Simulation summary

Calculations on TmAg₂AsS₄ [No. 1] with r²SCAN+rVV10 yield a cell volume per atom of 21 Å3/atom. With PBEsol, we obtain for ZrTaCN [No. 123] a cell volume per atom of 11 Å3/atom. Calculations on Hf₂ZrNbN₄ [No. 119] with r2SCAN yield a cell volume per atom of 12 Å3/atom. With r²SCAN+rVV10, we obtain for La2Os2I [C2/m] a cell volume per atom of 29 Å3/atom. Calculations on zinc-blende BAs (at p = 9 GPa) with GFN1-xTB (tight binding) yield a cell volume per atom of 12 Å3/atom. Experimentally, BAs (F-43m) at ambient pressure has a volume of 13.63 Å³/atom (diffraction). With rigid-ion Morse (force field), we obtain for rock-salt CaO [Fm-3m] (at 10 GPa) a cell volume per atom of 13 Å3/atom. In the lab, CaO (Fm-3m) at ambient pressure shows a volume of 13.91 Å³/atom (diffraction). With PBEsol, we obtain for HfZrSnGeO8 [Pm] a cell volume per atom of 12 Å3/atom. Calculations on rock-salt PbS with r2SCAN yield a cell volume per atom of 27 Å3/atom. Experimentally, it has a volume of 26.06 Å³/atom (250 K, diffraction).